Calculated properties

Task: estimate the rev-vdW-DF2 result for AsFCl2 in Cm (at 4 GPa).
Answer: maximum first-shell Cl–neighbour separation r_max 2.271 angstrom and ΔV/V0 -20.24 %

Task: estimate the N12 result for BaMg2As2O8 in R-3.
Answer: theoretical energy band gap 4.02 eV

Task: estimate the r2SCAN meta-GGA result for V5Pd in Cmmm.
Answer: D(E) averaged from about 0.2 eV below to about 0.2 eV above EF 0.857 states/eV per atom

Q: What does r2SCAN meta-GGA give for SrCu4Si in Cmmm?
A: The Im ε_inter at ħω = 0.5 eV is 48, the Im ε_inter at ħω = 0.75 eV is 43, the Im ε_inter at ħω = 1 eV is 28, the Im ε_inter at ħω = 1.25 eV is 18, the Im ε_inter at ħω = 1.5 eV is 12 and the Im ε_inter at ħω = 2 eV is 9.4.

Q: What does r2SCAN meta-GGA give for LaYCuGa in F-43m?
A: The E_form is -0.39 eV per atom.

In experiments on unstrained CaWO4 (I41/a), the highest zone-centre phonon is 911 cm⁻¹ (room-temperature Raman scattering).
Task: estimate the DFT (PBEsol) result for CaWO4 in P2/c (-1.6% biaxial strain in the (100) plane) (remark: without LO-TO splitting).
Answer: highest phonon wavenumber at q = 0 (without LO–TO splitting) 894 cm^-1

Task: estimate the DFT (PBEsol) result for CaRhCl6 in R-3m (remark: without LO-TO splitting).
Answer: highest phonon wavenumber at q = 0 (without LO–TO splitting) 334 cm^-1

Task: estimate the GW (G₀W₀@r²SCAN) result for MgCdSi2P4 in I-4.
Answer: theoretical minimum vertical gap between the valence and conduction bands 2.31 eV, quasiparticle weight at the valence band maximum 0.77, quasiparticle weight at the conduction band minimum 0.80, theoretical energy gap including spin-orbit interaction 2.30 eV and theoretical Eg^dir (with SOC) 2.30 eV